Calculated properties

[LMBJ] YLuTi2O7 [C2] (remark: doubtful): average electron effective mass = 4.20 m₀
[r2SCAN] ScIrTe [F-43m]: bulk elastic modulus = 133 GPa
[r2SCAN+rVV10] CsH(110)/LaGaO3(001): separation work = 0.95 J m-2, shortest interfacial contact distance = 1.68 angstrom, interface dipole = -2.40 eV
[HSE06 with spin-orbit coupling where it matters, over all directions] alpha-ZnP2: average electron effective mass = 0.84 m₀
[r2SCAN+rVV10] ordered Hg0.5Zn0.5Te [P-4m2]: maximum phonon frequency = 186 cm^-1, highest LO phonon frequency at Γ = 186 cm^-1, arithmetic mean of the phonon frequencies = 105 cm^-1, Θ_D from the first moment of the phonon DOS = 202 K, widest phononic band gap = 0 cm^-1, ZPE = 19.6 meV atom⁻¹
[r2SCAN] GdCrOS2 [C2/m]: AFM–PM transition temperature T_N = 94 K, mean-field ordering temperature = 163 K, Θ_CW = 13 K, bandwidth of the spin-wave dispersion = 59 meV, maximum magnon velocity = 1.7 km/s
[r2SCAN+rVV10 with HSE06 band edges] Ca5Sn2As6 [Pbam], Co on Sn's site: ZPL for capture of a valence-band hole (initial charge state -2) = 0.44 eV, Franck–Condon shift for hole capture at charge -2 = 0.20 eV, average phonon energy for hole capture in charge state -2 = 22 meV, Huang–Rhys factor S (lower bound, hole capture, q = -2) = 9.1, classical NMP hole-capture barrier (initial charge state -2) = 0.08 eV
[r2SCAN+rVV10] Zr0.67Hf0.33O2 glass (remark: a learned potential made the glass; this method failed its lab check; its conductivities tend to be low): vibrational thermal conductivity at 600 K in the Allen–Feldman model = 1.14 W m-1 K-1
[HSE06] Rb2NbSeCl5 [I4mm], under an applied pressure of 6 GPa: theoretical lowest direct band-gap energy E_dir = 2.238 eV
[r2SCAN] Mg3TiRh4 [P4/mmm]: stiffness matrix element C11 = 256 GPa, stiffness matrix element C12 = 98.4 GPa, stiffness matrix element C13 = 101 GPa, stiffness matrix element C33 = 227 GPa, stiffness matrix element C44 = 77.6 GPa, stiffness matrix element C66 = 74.4 GPa
[r2SCAN] Zr2AlC [R-3m]: shear modulus G = 85.9 GPa, E = 210 GPa, Poisson's ratio (μ) = 0.22, ρ = 5.31 g/cc, bulk modulus = 126 GPa, universal anisotropy factor A_U = 0.90; vs observed: Zr2AlC (P63/mmc): density 5.3 g/cm³ (theoretical density from lattice parameters)
[DD-RSH-CAM] BiIn3S4 [Cc], point defect V_S, Wyckoff site 4a, x = 0.37, y = 0.22, z = 0.07 (remark: further charges may be stable): (2+/0) CTL above the VBM = 1.03 eV, (2+/0) CTL below the CBM = 0.24 eV
[r2SCAN+U+rVV10] K3AgMn2Br8 [P-3m1]: average electron effective mass = 0.47 m₀
[r2SCAN with HSE06 band edges] interface between NiAl and O-terminated diamond(110) (remark: this method failed its lab check): Schottky barrier to the conduction band = 3.70 eV, Schottky barrier to the valence band = 1.60 eV
[r2SCAN] ordered Rb0.8Na0.2H [R-3m]: ab-plane effective electron mass = 0.49 m₀, effective mass of electrons along the crystallographic c axis = 0.57 m₀
[r2SCAN shifted to the HSE06 gap] BiSnF7 [P21/c]: refractive index along c* at a wavelength of 589 nm = 1.60, n_b(589 nm) = 1.60, n (E ∥ a, λ = 589 nm) = 1.62
[r2SCAN shifted to the HSE06 gap] Rb2KAl3F12 [R-3m]: refractive index n (λ → ∞) = 1.38, ion-clamped dielectric constant = 1.92, refractive index n (λ = 589 nm) = 1.39, birefringence Δn at long wavelengths = 0.000, birefringence at a wavelength of 589 nm = 0.000, V-number = 130
[r2SCAN] HfN [P63/mmc]: volume = 11.6 Å³/atom; vs observed: HfN (Fm-3m): volume 11.53 Å³/atom (diffraction)
[r2SCAN] Mg3TiPt4 [Pmma]: reflectance at 450 nm = 60 %, reflectance at 550 nm = 60 %, reflectance at 633 nm = 58 %, reflectance at 650 nm = 57 %
[r2SCAN] Ba5LaPt4 [C2/m]: resistivity × MFP, worst axis = 42.7 ×10⁻¹⁶ Ω m²
[r2SCAN] BaSrTa2O6 [P4/mmm], +1.2% shear strain between [001] and [110]: electronic DOS in a window of about ±0.2 eV centered on the Fermi energy = 0.244 states/eV per atom, ΔE vs. the undeformed cell = 0.388 meV atom⁻¹, σ_shear = 0.788 GPa
[r2SCAN with HSE06 band edges] CaTe2O5 [P21/c], point defect N_O, on the 4e position, fractional coordinates 0.2, 0.52, 0.85: (3+/2+) CTL above the VBM = 0.38 eV, (3+/2+) CTL below the CBM = 4.34 eV, (2+/+) CTL above the VBM = 1.12 eV, (2+/+) CTL below the CBM = 3.59 eV, (+/0) CTL above the VBM = 1.34 eV, donor ionization energy (+/0) = 3.37 eV
[r2SCAN] KCr5S8 [C2/m]: effective mass of electrons at an angle of 23° to [101] = 0.94 m₀, m_e*[010] = 2.3 m₀
[r2SCAN] LaMo2SbO9 [C2/c]: average electron effective mass = 4.00 m₀
[r2SCAN] Ti2SiWC4 [P3m1]: elastic stiffness constant C33 = 358.6 GPa, elastic stiffness constant C44 = 44.66 GPa, Poisson's ratio (Voigt–Reuss–Hill average) = 0.343, longitudinal wave velocity of the polycrystalline aggregate = 7.015 km/s, S-wave velocity of the polycrystalline material = 3.429 km/s, θ_D from elastic constants = 496.5 K
[r2SCAN] Zr3IrGa3 [Cmcm]: reflectance at 450 nm = 43 %, reflectance at 550 nm = 51 %, reflectance at 633 nm = 54 %, reflectance at 650 nm = 55 %
[r2SCAN] Y6C2PS3 [C2/m]: Y 4d projected DOS at the Fermi level (states/eV per Y atom) = 0.27, C 2p projected DOS at the Fermi level (states/eV per C atom) = 0.061, P 3p projected DOS at the Fermi level (states/eV per P atom) = 0.038, S 3p projected DOS at the Fermi level (states/eV per S atom) = 0.036
[r2SCAN] interface between Ir2Si and Si(111), with La segregation: interfacial energy = -1.01 J m-2
[SevenNet-0 (machine-learned potential)] rock-salt BaO [Fm-3m], +1.6% uniaxial strain along [001]: volume = 22.2 Å³/atom
[r2SCAN] AuSn2S [R-3m]: stiffness matrix element C11 = 85.6 GPa, stiffness matrix element C12 = 42.9 GPa, stiffness matrix element C13 = 60.4 GPa, stiffness matrix element C33 = 118 GPa, stiffness matrix element C44 = 36.1 GPa, stiffness matrix element C14 = 13.7 GPa
[r2SCAN] V2B3(0 1 0) [Cmcm], V-terminated, with B beneath: surface energy γ = 3.74 J m-2
[r2SCAN with spin–orbit coupling] Fe14GaGe [Cmmm]: spin part of the magnetisation = 2.21 T